Computed values

Compound & Space group & Case & observed & Method & V/N [Å^3/atom] \\
\hline
ordered Ba$_{0.75}$Sr$_{0.25}$O$_{2}$ & Immm & - & - & DFT-PBEsol & 15.5 \\
Ag2CuRhO4 & P2/m & - & - & DFT-r2SCAN & 12.2 \\
TaAl$_{3}$ & Fm$\bar{3}$m & - & TaAl3 (I4/mmm): volume 15.75 Å³/atom (293 K, diffraction) & PBEsol+SOC & 16.1 \\
Co3Pd2 & P-3m1 & - & - & DFT-PBEsol & 12.2 \\
Rb$_{2}$LiScF$_{6}$ & Fm$\bar{3}$m & - & - & N12 & 14.2 \\
ZnCo$_{2}$HfO$_{6}$ & C2/m & - & - & r2SCAN+U & 12.2 \\
MnPdP & P$\bar{6}$2m & - & - & DFT-r2SCAN & 13.7 \\
RbCdCl$_{3}$ & P6$_{3}$/mmc & -1.5% isotropic strain within the (10$\bar{1}$0) plane & unstrained RbCdCl3 (Pnma): volume 26.90 Å³/atom (diffraction) & DFT-r2SCAN & 28.5 \\
LaNi$_{4}$Ga & P$\bar{6}$m2 & - & - & DFT-r2SCAN & 14.7 \\
zinc-blende GaN & - & -1.5% strain applied along the [111] axis & unstrained GaN (P63mc): volume 11.52 Å³/atom (diffraction) & DFT-r2SCAN & 11.3 \\
Xe & Im$\bar{3}$m & - & - & PBEsol+D3(BJ) & 55.8 \\
KCo$_{2}$Se$_{3}$ & P2$_{1}$/m & - & - & DFT-r2SCAN & 22.0 \\